Simulation summary

crystal; space group; case; measured; theory; remark; result
delafossite LaCuO2; R-3m; Mo substituting for La, 1 in 13; -; DD-r²SCANH; doubtful: differences from other cells or methods may come from unequal k-meshes, smearings or other settings; maximum local spin moment 1.782 Bohr magnetons
C₈H₈INO₄S; P-1, triclinic; -; volume 11.80 Å³/atom (296 K, diffraction); r²SCAN+rVV10; -; cell volume per atom 11 Å³ per atom
VW₈; I4/mmm, tetragonal; -; -; SevenNet-0 (machine-learned potential); -; cell volume per atom 16 Å³ per atom
RhCu2Zn4; Cmmm; -; -; r2SCAN meta-GGA; -; "width of the hyperbolic frequency range 0.00 eV; average imaginary part of the interband relative permittivity (800–2500 nm) 53"
Fe₃PtPd₂; Cmmm, orthorhombic; -; -; EAM (force field); -; wavenumber of the lowest-lying optical phonon at the Brillouin zone centre (negative if imaginary) 104.8 1/cm
Ir2NiGe; Fmmm; -; -; r2SCAN meta-GGA; -; "shortest Ni–Ge distance 2.42 Å; shortest Ir–Ge distance 2.52 Å"
CsRbSrI₄; I4mm, tetragonal; -; -; r²SCAN+rVV10; -; cell volume per atom 53 Å³ per atom
Cd₃AsI₃; Pm, monoclinic; Al substituting for Cd (AlCd) (site 3 of 3), 1 in 12; -; PET-OMat-S+D3(BJ) (machine-learned potential); -; substitution energy E_sub 0.1 eV
Sc6AgIn5; Cmmm; -; -; r2SCAN meta-GGA; -; "elastic constant C11 126 GPa; elastic constant C12 26.5 GPa; elastic constant C13 67.2 GPa; elastic constant C22 127 GPa; elastic constant C23 65.9 GPa; elastic constant C33 97.2 GPa"
Ca7In2Ga; C2/c; -; -; r2SCAN meta-GGA; -; cell volume per atom 33 Å³ per atom
Mo₃CuAl₄; P4/mmm, tetragonal; -; -; MS-B86bl; -; density of states N(E) averaged over approximately EF ± 0.2 eV 0.567 states/eV per atom
La₄MgMn₃O₁₂; P-1, triclinic; -; -; r²SCAN+U; -; cell volume per atom 12 Å³ per atom
MgZn3Te4; P-43m; -; -; PET-OMat-S (machine-learned potential); -; cell volume per atom 31 Å³ per atom
kotulskite (PdTe); P63/mmc; +2.4% uniaxial strain along [1-100]; -; PET-OMat-S (machine-learned potential); -; wavenumber of the lowest-lying optical phonon at the Brillouin zone centre (negative if imaginary) 58.04 1/cm
Pnma Ca2Sn(100) on Fm-3m PbSe(100); -; -; -; r²SCAN+rVV10; -; "work of separation W_sep 0.95 J m⁻²; shortest nearest-neighbor distance across the interface 2.79 Å"
liebenbergite (dinickel orthosilicate); -; -; Debye temperature 615 K (single crystal, from elastic constants, mean sound speed from measured single-crystal elastic constants); r²SCAN+U; -; "phonon cutoff frequency 1038 1/cm; highest longitudinal-optic mode frequency at the Brillouin zone centre 1037 1/cm; mean phonon frequency 436 1/cm; Debye characteristic temperature from the first moment of the phonon spectrum 836 K; largest frequency gap in the phonon band structure 209 1/cm; phonon zero-point energy EZP 81.1 meV per atom"